DFT results

CsKCd₂As₂ (space group P4mm) was studied in PET-OMAD-S (machine-learned potential), where its V/N equals 29 Å^3/atom.

Within r2SCAN+D4, Al2Ga2PAsSb2 (space group Amm2) is found to have a V/N of 25 Å^3/atom.

In experiments on Na2SeO4 (Fddd), the volume is 13.94 Å³/atom (diffraction). Na₂SeO₄ (space group Fddd) was studied in r²SCAN, where its V/N equals 14 Å^3/atom.

Experiment gives ScTe (P63/mmc) at ambient pressure a volume of 24.71 Å³/atom (293 K, diffraction). Within r²SCAN, ScTe (space group P63/mmc) (at 3 GPa) is found to have a V/N of 24 Å^3/atom.

Within EAM (force field), Ni₂AgCu₂Al₅ (space group C2/m) (+1.2% biaxial strain in the (010) plane) (remark: doubtful: it relaxed to a cell whose proportions differ from the given one's by over 8%) is found to have a V/N of 16 Å^3/atom.

Sr₂ZnO₂Br₂ (space group C2/m) (-0.5% biaxial strain in the (100) plane) was studied in r²SCAN, where its V/N equals 22 Å^3/atom.

Au2InAlSe4 (space group I-4) was studied in r2SCAN+rVV10, where its V/N equals 26 Å^3/atom.

Cs2WBr4F2 (space group C2/m) was studied in r2SCAN+U+rVV10, where its V/N equals 30 Å^3/atom.

Cs₂NaP (space group P6₃/mmc) was studied in vdW-DF3-opt2, where its V/N equals 38 Å^3/atom.

WNi₂Pt₂ (space group C2/m) was studied in r²SCAN, where its V/N equals 13 Å^3/atom.

Within r2SCAN+D3(BJ), ordered Al₀.₂₅Ga₀.₇₅N (space group I4̄2m) is found to have a V/N of 11 Å^3/atom.

Within r2SCAN+rVV10, ScAgSnS₃ (space group Cmc2₁) is found to have a V/N of 22 Å^3/atom.

TlH₂I (space group Pmmn) was studied in r2SCAN+rVV10, where its V/N equals 25 Å^3/atom.

Ti₅P₃ (space group Pnma) was studied in r²SCAN, where its V/N equals 15 Å^3/atom.

ordered PbGe₀.₅Sn₀.₅ (space group Pmm2) was studied in HSE, where its V/N equals 35 Å^3/atom.

Experiment gives unstrained Al4CO4 (Cmc21) a volume of 12.46 Å³/atom (diffraction). Al₄CO₄ (space group Cmc2₁) (+0.5% uniaxial strain along [100]) was studied in MACE-MPA-0 (machine-learned potential), where its V/N equals 13 Å^3/atom.

Experiment gives C12H7Br2N (P21) a volume of 11.95 Å³/atom (296 K, diffraction). Within r2SCAN+rVV10, C12H7Br2N (space group P21) is found to have a V/N of 11 Å^3/atom.

Within r²SCAN, BaY2GeN4 (space group Cmcm) is found to have a V/N of 15 Å^3/atom.

Within r2SCAN+rVV10, GaHfSbO₆ (space group P2₁) is found to have a V/N of 11 Å^3/atom.

A random substitutional alloy of ZnAl₁.₂₅Ga₀.₇₅O₄ (space group Fd3̄m) was studied in r²SCAN, where its V/N equals 10 Å^3/atom.

Within r2SCAN+rVV10, Na3Pa2ZrTe6 (space group C2/m) is found to have a V/N of 30 Å^3/atom.

Within r2SCAN+rVV10, AgCu2TaTe4 (space group I-4) (no spin) is found to have a V/N of 28 Å^3/atom.

Within r²SCAN, Hf₄PSe₅ (space group C2/m) is found to have a V/N of 22 Å^3/atom.

Fr₅Pt₃N₃ (space group P6̄2m) was studied in r2SCAN+rVV10, where its V/N equals 31 Å^3/atom.